With r2SCAN, we obtain for rhombohedral Y4CuAg2Al (space group R-3m) (remark: metallic, and in good metals electrons carry most of the heat) a K/G of 2.55, a vl of 4.27 km s⁻¹, a speed of sound (transverse waves) of 2.17 km s⁻¹, a vm of 2.43 km s⁻¹, a Debye temperature of 254 K and a minimal lattice thermal conductivity (k_min) of 0.59 W/m·K. Calculations on triclinic C12H24Cl2CuMn2N4O8 (space group P-1) with r2SCAN+rVV10 yield a Weiss temperature θW of -338 K. With r2SCAN+rVV10, we obtain for 1L-GaS in contact with Pb(100) an ideal work of separation (unrelaxed) of 0.262 J m-2, an out-of-plane spacing between the 2D layer and the electrode of 3.47 Å, a WF of the contact of 3.94 eV and a vacuum-level shift ΔE_vac upon sheet adsorption of 0.0641 eV. With PBEsol, we obtain for β-strontium dibromide a mean phonon thermal conductivity κph at a temperature of 300 K of 1.589 W/m·K and an orientation-averaged phonon thermal conductivity at 300 K for isotopically pure material of 1.592 W/m·K. With PBEsol, we obtain for orthorhombic lithium metagermanate (space group P2_12_12_1) a mean atomic volume of 11 A^3/atom. In experiments on Li2GeO3 (Cmc21), the volume is 10.66 Å³/atom (diffraction). With r2SCAN, we obtain for cubic ScRhPdBi (space group F-43m) an electron occupation of the 3d subshell per scandium atom of 1.7, a mean energy of the filled scandium 3d states measured from the Fermi level of -2.57 eV, an electron occupation of the 4d subshell per rhodium atom of 8.6, a mean energy of the filled rhodium 4d states measured from the Fermi level of -2.22 eV, an electron occupation of the 4d subshell per palladium atom of 9.4 and a mean energy of the filled palladium 4d states measured from the Fermi level of -3.42 eV. Calculations on N on S's site in 2H-SnS2 (space group P-3m1) (in the growth that favours it most) with r2SCAN+rVV10 with HSE06 band edges (remark: further charges may be stable) yield a formation energy in the +3 charge state with the Fermi level at the valence band maximum of 0.84 eV, a formation energy in the +2 charge state with the Fermi level at the valence band maximum of 2.25 eV, a formation energy in the +1 charge state with the Fermi level at the valence band maximum of 2.44 eV, a formation energy in the 0 charge state with the Fermi level at the valence band maximum of 3.21 eV and a formation energy in the -1 charge state with the Fermi level at the valence band maximum of 4.48 eV. Calculations on tetragonal MgTi2Pd3 (space group P4/mmm) with r2SCAN yield an enthalpy of formation of -0.6 eV per atom. Calculations on orthorhombic Y4Ni3Ag (space group Pmm2) with r2SCAN yield an absorption cross section per unit volume of a small sphere in water from 400 to 700 nm of 20 μm²/μm³ and an absorption cross section per unit volume of a small sphere in water from 700 to 1350 nm of 5.8 μm²/μm³. Calculations on orthorhombic ZrAuSb2 (space group Amm2) with r2SCAN yield a PDOS(EF) of zirconium 4d orbitals per eV per atom of Zr of 0.89, a PDOS(EF) of gold 5d orbitals per eV per atom of Au of 0.15, a PDOS(EF) of antimony 5s orbitals per eV per atom of Sb of 0.031 and a PDOS(EF) of antimony 5p orbitals per eV per atom of Sb of 0.51. Calculations on monoclinic Y2MnCrO6 (space group P2_1/c) with HSE06 yield a highest Mn on-site moment magnitude within atom-centered spheres of 3.28 μB and a highest Cr on-site moment magnitude within atom-centered spheres of 2.39 μB. With r2SCAN+U, we obtain for triclinic Cr3Sb(PO4)6 (space group P1) a Curie temperature of 179 K, a magnetic ordering temperature in the mean-field approximation of 366 K, a Weiss temperature θW of 286 K, a width of the magnon spectrum of 252 meV, a spin wave stiffness parameter Dsw of 280 meV Å² and an exchange stiffness constant of 1.3 pJ/m.